Simulation summary

| Compound | Symmetry | System | Theory | Remark | Result | lab value |
|---|---|---|---|---|---|---|
| Pd | Fm-3m | - | r2SCAN+D3 | - | elastic modulus C33 251 GPa; elastic modulus C44 84.2 GPa; elastic modulus C66 84.2 GPa | C44 71.73 GPa (cubic, single crystal, 300 K) |
| Ag3GeF7 | R3m | - | RS-DDH | - | calculated E_g^dir 3.667 eV | - |
| YAgZn | C2/m | - | DFT-r2SCAN | - | average volume of yttrium atoms by Bader partitioning 16.8 Å³; average volume of silver atoms by Bader partitioning 25.2 Å³; average volume of zinc atoms by Bader partitioning 20.4 Å³ | - |
| MnFe3 | P4/mmm | - | DFT (LDA) | - | magnetization M 1.73 Bohr magnetons per atom | - |
| magnesite (MgCO3) | - | - | r2SCAN+rVV10 | - | compression modulus 122 GPa | bulk modulus 108 GPa (calcite-type rhombohedral, 300 K, powder XRD in diamond-anvil cell) |
| ZrTi3B2 | P1, #1 | P1 ordered phase, 41% dissimilar pairs | PET-OMat-S (machine-learned potential) | - | ΔH_f -0.48 eV/atom | - |
| Ca4YO(BO3)3 | Cm | - | DFT-r2SCAN | - | average Ca vibrational frequency ω_av 226 1/cm; average Y vibrational frequency ω_av 181 1/cm; average B vibrational frequency ω_av 903 1/cm; average O vibrational frequency ω_av 461 1/cm | - |
| Ag4CdGe2S7 | Cc, #9 | - | DFT-r2SCAN | - | C11 76.1 GPa; C12 39.6 GPa; C13 48.5 GPa; C22 64.9 GPa; C23 43.1 GPa; C33 79.2 GPa | - |
| Sr3MgIrO6 | R-3c | at 600 K | DFT-r2SCAN | - | lattice thermal conductivity along the a axis within a single 100 nm grain 1.6 W m-1 K-1; κ_L along b in a single 100 nm grain 1.6 W m-1 K-1; lattice thermal conductivity along the c axis within a single 100 nm grain 2.5 W m-1 K-1 | - |
| Mg3Pt4B3 | I-43d, #220 | - | DFT-r2SCAN | - | bare conduction-electron plasma energy E_p 3.34 eV; energy of the lowest plasmon mode 21.15 eV; solar absorptance α_s (opaque) 49 %; T_lum (film thickness 10 nm) 19 %; average interband ε₂ between 800 and 2500 nm 20 | - |
| Au12Zn6Ge | R-3, #148 | - | DFT-r2SCAN | - | Fermi-level density of states 0.26 per eV per atom | - |
| TiCoOsAl | F-43m, #216 | - | r2SCAN shifted to the HSE06 gap | - | direct contribution to the absorption coefficient at 589 nm 60 per μm; ideal solar conversion efficiency of a 0.5 micron thick PV cell without phonon-assisted absorption 31.4 % | - |
| CsCl-type NdCd(110) with a bcc Li(110) overlayer, coincidence cell 2 | - | - | r2SCAN+rVV10 | - | work of separation W_sep 1.25 J/m²; closest atomic contact across the interface 2.83 Å; contact potential difference Φ(Li) − Φ(NdCd) -0.329 eV | - |
| AlGaN2 | P3m1, #156 | uniaxial strain ε = +2.4% along [11-20] | DFT-HSE06 | - | electron band mass 0.25 m₀ | - |
| D022 VAl3 | - | - | DFT-r2SCAN | - | zero-point lattice expansion ΔV/V 0.67 % of volume; equilibrium volume at 300 K 14.61 Å^3/atom; density ρ at T = 300 K 3.75 g/cm3; static bulk modulus 132 GPa; bulk modulus B at 0 K 129 GPa; bulk modulus B at 300 K 127 GPa | - |
| Nb9Ni4Ge | I4/mcm, #140 | - | DFT-r2SCAN | - | shear modulus G 97.5 GPa; modulus of elasticity in tension 251 GPa; lateral contraction ratio ν 0.29; ρ 8.73 g/cm3; modulus of hydrostatic compression 198 GPa; universal anisotropic index 0.11 | - |
| Pb6(Te2O6)(TeO3)2Br4 | C2/m, #12 | - | DFT-r2SCAN | - | first-order pressure coefficient of the electronic gap -22.3 meV/GPa; calculated volumetric deformation potential of the energy gap 0.83 eV; calculated V(∂E_g^dir/∂V) 0.85 eV; modulus of hydrostatic compression 37.0 GPa | - |
| B2 ScRu | Pm-3m | - | HSEsol | - | ΔH_f -0.68 eV/atom | formation enthalpy -89 kJ/mol, or -0.461 eV per atom (by direct synthesis calorimetry) |
| Ba3Al5 | P63/mmc, #194 | - | DFT-r2SCAN | - | Ba 5d PDOS at E_F (states/eV/Ba atom) 0.43; Al 3p PDOS at E_F (states/eV/Al atom) 0.34 | - |
| tetragonal Si3Ge(112) [diamond structure (110)]/tetragonal AlGaAs2(112) [zincblende (110)] | - | - | r2SCAN+rVV10 | not checked against measurements | VBM of Si3Ge relative to AlGaAs2 0.34 eV; CBM of Si3Ge relative to AlGaAs2 -0.58 eV | - |
| L12 NbIr3 | - | temp. 600 K | DFT-r2SCAN | - | frequency at which the normalised accumulated lattice thermal conductivity reaches 50% 119 1/cm; frequency at which the normalised accumulated lattice thermal conductivity reaches 90% 164 1/cm | - |
| Ta2Ru3Sn2 | R3m | - | DFT-r2SCAN | - | frequency ω of the strongest infrared-active mode 186 1/cm; highest infrared intensity among the vibrational modes 1073 km/mol; total infrared intensity 5868 km/mol; highest polar longitudinal optical phonon frequency 279 1/cm | - |
| Hf2ZrCo2Si3 | Cmcm, #63 | - | r2SCAN + SOC | - | total spin magnetisation (μ₀M_spin) 0.14 T | - |
| FrK2H3 | P-3m1, #164 | - | DFT-PBEsol | without LO-TO splitting | highest optical phonon frequency at Γ 750 1/cm | - |
| NaLiFe2P2 | P4mm, #99 | - | DFT-HSE06 | - | calculated minimum direct band gap 1.10 eV | - |
| CaPt4Ge12 | Im-3, #204 | - | DFT-r2SCAN | - | real part of the dielectric function at 633 nm -0.05; imaginary part of the dielectric constant at a wavelength of 633 nm 12 | - |
| Sr2Co2O5 | Ima2, #46 | - | r2SCAN+U | - | V_zz at the Sr nucleus -4.97 ×10²¹ V/m²; EFG asymmetry parameter η at the Sr site 0.37; unsigned quadrupole coupling constant (QCC) of Sr 36.6 MHz; highest-frequency Sr NQR line 6.04 MHz | - |
| Ca6N2Te3 | R-3c, #167 | - | r2SCAN+rVV10 | - | convex hull distance ΔE_hull 0.0 meV/atom; cohesive energy 4.34 eV/atom; ρ 4.00 g/cm3; formation enthalpy with spin-orbit coupling -1.576 eV/atom | - |
| Na2Cd2F7 | Cmmm, #65 | - | DFT-HSE06 | - | calculated bandgap energy 0.00 eV | - |
| GaAs | - | Ag migration by the interstitial mechanism, zinc-blende, charge +1 | DFT-HSE06 | - | migration energy for three-dimensional diffusion 0.33 eV | - |
| 4H-PbI2 | P63mc, #186 | temp. 300 K | r2SCAN+rVV10 | - | frequency at which the normalised accumulated lattice thermal conductivity reaches 50% 23 1/cm; frequency at which the normalised accumulated lattice thermal conductivity reaches 90% 86 1/cm | - |
| ScZr2Si2 | P4/mbm, #127 | - | DFT-r2SCAN | - | compression modulus 125 GPa | - |